Calculated properties

We ran DFT-r2SCAN on Mg₄Co₇Sb₆ in Im3̄m and found that its mean Bader basin volume (Mg) is 5.9 Å³, its mean Bader basin volume (Co) is 15.3 Å³ and its mean Bader basin volume (Sb) is 24.8 Å³.

When AuTeI in P2₁/c (after r2SCAN+rVV10 structural relaxation) is calculated with HISS, the calculated band gap is 1.5 eV. When it is measured, the optical gap is 0.9 eV (approximate value, spectral reflectance).

When the Cr(100)/Ba₂CaWO₆(001) interface is calculated with r2SCAN+rVV10, the shortest distance across is 1.92 Å and the interface dipole is 0.03 eV.

We ran DFT-r2SCAN on Y6Ru5Pd in Immm and found that its electrons per atom (filled shells, Y 4d) is 2.0, its band centre from the Fermi level (filled shells, Y 4d) is -1.89 eV, its electrons per atom (filled shells, Ru 4d) is 7.5, its band centre from the Fermi level (filled shells, Ru 4d) is -1.47 eV, its electrons per atom (filled shells, Pd 4d) is 9.3 and its band centre from the Fermi level (filled shells, Pd 4d) is -3.34 eV.

When BaTb2Ir6 in P-3m1 is calculated with DFT-r2SCAN, the volume is 19 Å³ per atom.

When BaAg(SeO₃)₂ in C2/c is calculated with DFT-r2SCAN, the elastic constant (C11) is 29.1 GPa, the elastic constant (C12) is 26.2 GPa, the elastic constant (C13) is 21.6 GPa, the elastic constant (C22) is 107 GPa, the elastic constant (C23) is 59.1 GPa and the elastic constant (C33) is 85.9 GPa.

We ran DFT-r2SCAN on HfZr7Si10Se2 in Amm2 and found that its volume is 18 Å³ per atom.

We ran DFT-r2SCAN on Li4RhIn in P21/m and found that its resistivity times mean free path along worst axis is 33.1 ×10⁻¹⁶ Ω m².

When silver selenide in P2₁/c is calculated with DFT-r2SCAN, the volume is 21 Å³ per atom. In experiments on Ag2Se (P212121), the volume is 19.80 Å³/atom (diffraction).

When a-Ge–Si–S (50 at.% Ge, 11 at.% Si and 39 at.% S) is calculated with r2SCAN+rVV10 (remark: a learned potential made the glass), the density is 3.57 g/cm³.

We ran vdW-DF on Ti3STe5 in P3m1 and found that its density of states within about 0.2 eV of the Fermi level is 0.482 states/eV per atom.

When Rh on InP(110) is calculated with DFT-r2SCAN, the interface energy is -1.24 J/m².

We ran r2SCAN+U+rVV10 on MnFeI6 in C2/m and found that its net moment is 0.0 μB per atom.

We ran DFT-r2SCAN on ZrCoAs in Pnma (remark: metallic, and in good metals electrons carry most of the heat) and found that its bulk over shear modulus is 1.78, its longitudinal sound speed is 5.98 km/s, its transverse sound speed is 3.39 km/s, its mean sound speed is 3.77 km/s, its Debye temperature is 455 K and its minimum lattice thermal conductivity is 1.2 W/(m K).

When Mn3Al5 in I4/mmm is calculated with r2SCAN, from the optical spectrum, the plasma energy of the free electrons is 3.60 eV.

When Tb3Ru2Ge3 in Cmcm is calculated with DFT-r2SCAN, the bulk modulus is 108 GPa.